Calculated properties

Na2LaBiSe4 [P2/m] by r2SCAN0 → computed band gap 3.0 eV
chalcopyrite ZnSnAs2 [I-42d] by r2SCAN+rVV10 → computed band gap 0.4 eV [experiment: band gap = 0.75 eV]
BaGa2GeS6 [P3] by HSE06 → computed band gap 3.3 eV [experiment: BaGa2GeS6 (trigonal, R3): band gap = 3.26 eV]
PbHg2ZnTe4 [P3m1] by HSE06 → computed band gap 0.8 eV